r²SCAN+rVV10 run on Cl6Na3Y [C2] finished: cell volume per atom = 25.8 A^3/atom; vs experiment: Cl6Na3Y (P21/c): volume = 25.23 Å³/atom (293 K, diffraction)
DFT-r2SCAN run on Hg4NiPt [P4/mmm] finished: cell volume per atom = 21.0 A^3/atom
DFT-r2SCAN run on MnO3Sr [C2/m] finished: cell volume per atom = 11.5 A^3/atom; vs experiment: MnO3Sr (P63/mmc): volume = 11.64 Å³/atom (diffraction)
r²SCAN+rVV10 run on F3HgTl [Cmcm], no spin finished: cell volume per atom = 17.1 A^3/atom
DFT-HSE06 run on orthorhombic GaLaO3 [Pnma] finished: cell volume per atom = 11.8 A^3/atom; vs experiment: volume = 11.78 Å³/atom (diffraction)
DFT-PBE run on INdTe [Pmmn] finished: cell volume per atom = 47.4 A^3/atom
HSE06+D3 run on S9Sb4Te3Tl12 [R3] finished: cell volume per atom = 28.5 A^3/atom
DFT-r2SCAN run on Ni2Rh2Pt [I4/mmm] finished: cell volume per atom = 12.9 A^3/atom
PET-OMAD-S (machine-learned potential) run on CdMgSSe [P3m1] finished: cell volume per atom = 25.4 A^3/atom
r²SCAN+rVV10 run on Be2F6LiNa [P42/nnm] finished: cell volume per atom = 17.9 A^3/atom
DFT-PBEsol run on K [Im-3m], at 4 GPa finished: cell volume per atom = 44.8 A^3/atom; vs experiment: K (Im-3m) at ambient pressure: volume = 72.23 Å³/atom (78 K, diffraction)
DFT-r2SCAN run on Cs3CuF5 [C2/c] finished: cell volume per atom = 22.6 A^3/atom